Computed values

a pyrochlore La2Zr2O7 (110)/rhombohedral PrAlO3 (10-14) stack was studied in r2SCAN+rVV10 with HSE06 band edges (remark: 4f levels left out), where its valence offset (film less substrate) equals 0.534 eV and its conduction offset (film less substrate) equals 0.636 eV. AgCuPd6 (P4/mmm) was studied in r2SCAN, where its magnetisation equals 0.055 T and its spin polarisation at Fermi level equals -7 %. Within r2SCAN+U, Mn2O8PbSn (Cmmm) (temperature: 600 K) is found to have a lattice thermal conductivity within one 100 nm grain (a) of 6.3 W/(m K), a lattice thermal conductivity within one 100 nm grain (b) of 4.1 W/(m K) and a lattice thermal conductivity within one 100 nm grain (c) of 8.8 W/(m K). KLaP2S6 (P21/c) was studied in r2SCAN, where its field gradient Vzz (K) equals 0.73 ×10²¹ V/m², its field gradient's asymmetry (K) equals 0.47, its quadrupole coupling size (K) equals 1.06 MHz, its highest NQR line (K) equals 0.550 MHz, its field gradient Vzz (La) equals 3.73 ×10²¹ V/m² and its field gradient's asymmetry (La) equals 0.35. Within PET-MAD-S 1.6 (machine-learned potential), CsCl-type YZn is found to have a shear modulus (Hill average) of 33.53 GPa, a Young's modulus (Hill average) of 85.58 GPa, an elastic constant C11 of 100.1 GPa, an elastic constant C12 of 45.48 GPa, an elastic constant C44 of 38.46 GPa and a Poisson's ratio (Hill average) of 0.276. Experiment gives YZn (Pm-3m) a C11 of 94 GPa, a C12 of 46.5 GPa (single crystal, single-crystal measurement) and a C44 of 47.3 GPa (single crystal, single-crystal measurement). Within r2SCAN, Re6SiV5 (Cmmm) is found to have a volume of 13.7 Å³ per atom. Within r2SCAN, Al2SrTe4 (P4/nbm) (-3% biaxial (110) strain at constant perpendicular cell length) is found to have a lowest optical phonon at the zone centre (negative if imaginary) of 40.77 cm⁻¹, a mean electronic relative permittivity of 6.756 and a long-wavelength refractive index (mean over directions) of 2.599. Ce3ClS8Si2 (C2/c) was studied in r2SCAN, where its energy above hull equals 0.0 meV/atom, its cohesive energy equals 5.08 eV/atom and its density equals 3.83 g/cm³. Experimentally, Ce3ClS8Si2 (C2/c) has a density of 3.904 g/cm³ (monoclinic, single crystal, X-ray density). In4Al2PBi5 (P3m1) was studied in PBE0 (remark: doubtful), where its theoretical band gap equals 0.21 eV. Br6CaMgTl2 (R-3) was studied in r2SCAN+rVV10, where its field gradient Vzz (Mg) equals 0.108 ×10²¹ V/m², its field gradient's asymmetry (Mg) equals 0.00, its quadrupole coupling size (Mg) equals 0.518 MHz, its highest NQR line (Mg) equals 0.155 MHz, its field gradient Vzz (Br) equals 10.7 ×10²¹ V/m² and its field gradient's asymmetry (Br) equals 0.07. Substitutional Sn on the In site (Sn_In) in Ga3InO6 (Cm) (in the growth environment that most promotes this defect) was studied in r2SCAN with HSE06 band edges (remark: The perfect crystal gains by a distortion that a defect or a carrier set off in another calculation, so it is probably unstable at 0 K, and these numbers are for the undistorted form), where its formation energy with Fermi level at valence band top (charge +1) equals -3.25 eV and its formation energy with Fermi level at valence band top (charge 0) equals 0.08 eV. Ba4C2CuNaO10 (I-42m) (under an applied pressure of 6 GPa) was studied in LDA, where its theoretical band gap equals 1.29 eV.